| Formula | Space group | Case | Functional | Remark | Result | experiment |
|---|---|---|---|---|---|---|
| Ir5B4 | P63/mmc | - | r2SCAN meta-GGA | - | phonon free energy at 50 K 52 meV atom⁻¹; phonon free energy at 100 K 49 meV atom⁻¹; phonon free energy at 200 K 35 meV atom⁻¹; phonon free energy at 298 K 13 meV atom⁻¹; phonon free energy at 600 K -95 meV atom⁻¹; phonon free energy at 1000 K -294 meV atom⁻¹ | - |
| AgF | Pmmn | - | HSE06 hybrid DFT | - | calculated min. direct gap 2.30 eV; calculated band gap including spin-orbit coupling 0.98 eV; calculated smallest same-k valence-to-conduction gap with SOC 2.21 eV | AgF (Fm-3m): smallest direct gap = 4.63 eV (single crystal, direct transition at zone centre), band gap = 2.8 eV (4.8 K) |
| Ag10S11Si3 | P-1, #2 | V_{S} defect, Wyckoff position 2i (0.28, 0.16, 0.61), at the chemical potential limit that most favours the defect | r²SCAN with HSE06 band edges | further charges may be stable | defect formation energy at mid-gap 1.68 eV | - |
| amorphous Si0.64Al0.28Ti0.08OxNy (N/(N+O) = 0.12) | - | - | r2SCAN meta-GGA | a learned potential made the glass | calculated band gap including tail states 2.381 eV | - |
| Fe(SO4)2 | C2/m | - | r²SCAN+rVV10 | - | cohesive energy per atom 4.40 eV per atom; ρ 3.21 g/cm^3 | - |
| Mn2VF6 | P42/mnm | - | r²SCAN+U | - | main component Vzz of the EFG tensor at Mn 2.63 ×10²¹ V/m²; manganese electric field gradient (EFG) asymmetry parameter 0.23; Mn NQCC (absolute value) 21.0 MHz; max. NQR freq. (Mn) 6.24 MHz; main component Vzz of the EFG tensor at V 1.31 ×10²¹ V/m²; vanadium electric field gradient (EFG) asymmetry parameter 0.59 | - |
| CoRuSc6 | I4/mmm, #139 | - | r2SCAN meta-GGA | - | interband ε2 averaged over 800–2500 nm 28 | - |
| Ge2Ni2Pd4Si | Amm2, #38 | Ir_{Pd} defect (site 1 of 3), site fraction 1/16 | r²SCAN+rVV10+SOC | doubtful: it includes the strain energy of another functional's geometry | substitutional energy 0.65 eV | - |
| Ba3MoO6 | R-3, #148 | - | r2SCAN meta-GGA | - | nearest-neighbour bond length d(Mo–O) 1.94 Å; nearest-neighbour bond length d(Ba–O) 2.63 Å | - |
| nickel niobate (NiNb2O6) | P321, #150 | - | r²SCAN+U and HSE06 | - | wavenumber ν̃ of the most intense IR line 294 cm-1; absolute infrared intensity of the most intense band 2522 km/mol; sum of IR intensities 15396 km/mol; highest LO frequency of the IR-active modes 870 cm-1 | - |
| GaInMg | Amm2, #38 | - | r2SCAN meta-GGA | - | stiffness coefficient c11 77.3 GPa; stiffness coefficient c12 40.4 GPa; stiffness coefficient c13 37.4 GPa; stiffness coefficient c22 65.8 GPa; stiffness coefficient c23 42.6 GPa; stiffness coefficient c33 69.7 GPa | - |
| BN8ScY6 | P2/m, #10 | - | r2SCAN meta-GGA | - | average distance from the B site to its 6 nearest neighbors 2.282 Å | - |